With r²SCAN, we obtain for tetragonal Hf2CuSb3 (space group P-4m2, tetragonal) an imaginary part of the interband dielectric function at 3 eV of 12 and an imaginary part of the interband dielectric function at 5 eV of 14.

Calculations on PuOCl4 (space group I4/m) with r2SCAN+rVV10 yield an electron band mass of 7.50 m0.

Calculations on PdCoO2(01-12) grown on InAs(110) with r2SCAN+rVV10 (remark: this method failed a lab check: work of separation) yield a work per unit area to separate the interface into two free surfaces of 1.27 J/m².

Calculations on LaRh(010) grown on BaCu4S3(010) with r2SCAN+rVV10 (remark: this method failed a lab check: work of separation) yield a work per unit area to separate the interface into two free surfaces of 1.06 J/m².

With r²SCAN, we obtain for Sr2HfRuO6 (space group Fm-3m) a perceptual lightness L* of 43, an a* value of -1, a b* value of -10 and a C* (CIELAB color) of 10.

With r²SCAN, we obtain for the (100) face of double perovskite Ba2NiOsO6 (a half layer of Ba2O2 termination above NiOsO4) a Δz of surface O (positive away from the slab center) of -0.02 Å and a Δz of surface Ba (positive away from the slab center) of -0.23 Å.

Calculations on monoclinic C8H16FeN4Na2O4S2 (space group P21/c, monoclinic) with r2SCAN+rVV10 yield an E above hull of 220 meV/atom, an E_coh of 4.27 eV per atom and a volumetric mass density of 1.79 g/cm3.

With r²SCAN, we obtain for orthorhombic YbPdGa2 (space group Cmcm, orthorhombic) a stiffness matrix element C44 of 38.9 GPa, a stiffness matrix element C55 of 61.9 GPa and a stiffness matrix element C66 of 22.5 GPa.

With r2SCAN+rVV10, we obtain for tetragonal RbRhAs (space group P4/nmm, tetragonal) an atomic volume of 30.1 Å3/atom.

Calculations on FrSeO2F (space group P21/m) with r2SCAN + SOC yield a magnitude of the valence-band spin splitting of 0.00 meV, a spin-splitting parameter α of the valence band of 0.00 eV Å, a conduction band spin-splitting energy of 0.00 meV and a CB spin-splitting coefficient α of 0.00 eV Å.

With GGA-PBEsol, we obtain for the (11-20) face of rhombohedral MgLaSc2Pd4 (space group R-3m, rhombohedral) (11.4 Å thin film) an E_surf of 1.26 J/m².

With r2SCAN+rVV10, we obtain for MnVSe3F (space group P3m1) a formation energy per atom of -1.31 eV per atom.

With G₀W₀@r2SCAN, we obtain for hexagonal ScHf3 (space group P63/mmc, hexagonal) (start: r²SCAN) a G0W0 electron lifetime at 2 eV of 4.6 fs, an electron λ_inel (2 eV, G₀W₀) of 1.2 nm, a G0W0 quasiparticle lifetime of holes 2 eV below the Fermi level of 2.5 fs, a hole IMFP at 2 eV (G0W0) of 0.9 nm and an electron λ_inel (5 eV, G₀W₀) of 0.3 nm.

Calculations on monoclinic ZrAu2Zn6 (space group C2/m, monoclinic) with r²SCAN yield a ρλ along the worst axis of 25.2 ×10⁻¹⁶ Ω m².

With r²SCAN, we obtain for LiLa2OsO6 (space group P21/c) a largest sphere-integrated spin magnetic moment of 1.33 μB and a ΔE (lowest non-altermagnetic order minus lowest altermagnetic order) of -2.3 meV per magnetic atom. In experiments on it, the ordered moment is 1.81 μB (powder, for Os, 3.5 K, neutron diffraction).

With r2SCAN+rVV10, we obtain for monoclinic Pb3HgI6Br2 (space group C2/m, monoclinic) a Vzz(Br) of -17.5 ×10²¹ V/m², an asymmetry parameter of the electric field gradient at Br of 0.71, a Br NQCC (absolute value) of 130 MHz and a maximum bromine nuclear quadrupole resonance (NQR) frequency of 70.5 MHz.

Calculations on monoclinic CsSrMnBr5 (space group C2/c, monoclinic) with r2SCAN+U+rVV10 yield a me* along b of 0.37 m0, a mn* at 18° to the bc-plane normal of 0.38 m0 and a conduction-band effective mass at 18° from the c axis of 0.43 m0.

With r²SCAN, we obtain for Lu3NiGa5 (space group P-62m) a Tc with μ* = 0.10 of 0.00 K and a Tc with μ* = 0.16 of 0.00 K.

With r2SCAN+rVV10, we obtain for Ni(110) grown on InAs(110) (remark: this method failed a lab check: work of separation) a work per unit area to separate the interface into two free surfaces of 2.72 J/m².

Calculations on hexagonal YNi3Al2 (space group P6/mmm, hexagonal) with r²SCAN yield an absorption cross section per unit volume of a small sphere in water from 400 to 700 nm of 21 μm²/μm³ and an absorption cross section per unit volume of a small sphere in water from 700 to 1350 nm of 4.5 μm²/μm³.

With r²SCAN, we obtain for KV2O4(IO3)3 (space group Ima2) an electron DOS effective mass of 3.4 m0, a CB effective density of states at room temperature of 1.6e+20 per cm³, an energy separation to the next conduction band of 0.05 eV, a hole mass of 2.3 m0, a mh* (DOS) of 4.5 m0 and a NV (300 K) of 2.4e+20 per cm³.

Calculations on B2 RuGa (space group Pm-3m, cubic) with r²SCAN yield a work of adhesion to MgO(001) (r2SCAN) of 1.98 J/m² and a r2SCAN ratio of work of adhesion on MgO(001) to work of cohesion of 0.39.

Calculations on La4PdAl12 (space group Im-3m) with r²SCAN yield a formation energy per atom of -0.49 eV per atom.

With r2SCAN+rVV10, we obtain for hexagonal BN(0001) grown on RuAl2(111) a work per unit area to separate the interface into two free surfaces of 0.36 J/m², a shortest distance across the interface of 2.97 Å and an interface dipole barrier of -0.92 eV.

With GGA-PBEsol, we obtain for tetragonal La2NbAsO8 (space group I-4m2, tetragonal) (remark: doubtful) a harmonic mean of the directional hole effective masses of 1.797 m0.

With r²SCAN, we obtain for tetragonal YMgPd6 (space group P4/mmm, tetragonal) a minimum magnesium–palladium bond distance d_min of 2.77 Å, a NN Pd–Pd separation of 2.77 Å and a minimum yttrium–palladium bond distance d_min of 2.86 Å.

Calculations on IrZnIn (space group Pmmm) with r²SCAN yield a volumetric mass density of 10.86 g/cm3, an energy relative to competing phases of 9 meV/atom, an E_coh of 3.95 eV per atom and a total density of states (TDOS) at EF of 0.27 per eV per atom.

Calculations on monoclinic Mg6IrRh2Cu3 (space group C2/m, monoclinic) (under an applied pressure of 12 GPa) with rMS-RPBEl yield a D(E) averaged from about 0.4 eV below to about 0.4 eV above EF of 0.307 states/eV per atom.

Calculations on hydrogen in an interstitial position (H_i) in tetragonal ordered Cd0.5Zn0.5S (space group P-4m2, tetragonal) (growth conditions giving the lowest defect formation energy) with r2SCAN with HSE06 band edges yield an E_form at the VBM (q = +1) of 0.23 eV and an E_form at the VBM (q = -1) of 4.31 eV.

Calculations on orthorhombic CoGa2TeO8 (space group Cmmm, orthorhombic) with r2SCAN+U yield a stiffness matrix element C44 of 104 GPa, a stiffness matrix element C55 of 130 GPa and a stiffness matrix element C66 of 47.0 GPa.

Calculations on hexagonal BaCuSb (space group P63/mmc, hexagonal) with r2SCAN+rVV10 yield a net magnetization of 0.00 μB per atom.

With an estimate of Ce³⁺'s light (r2SCAN+U ΔSCF and a learned potential's force constants), we obtain for hexagonal LuAP (space group P63cm, hexagonal) a predicted Stokes shift ΔS of the Ce³⁺ activator of 0.17 eV and an estimated bandwidth of each component of the Ce³⁺ emission doublet at room temperature of 175 meV.